## cubic Sr2OsH6 (space group No. 225)
GW (G0W0 from HSE06) results
calculated band-gap energy: 4.51 eV

## hexagonal diamond Si, (0001) biaxial strain, ε∥ = +3%, ε⊥ = 0
GW (G0W0 from PBE) results
calculated band-gap energy: 0.94 eV
lab value: unstrained Si (4-layer polytype, P63/mmc): band gap 1.2 eV (optical transmission)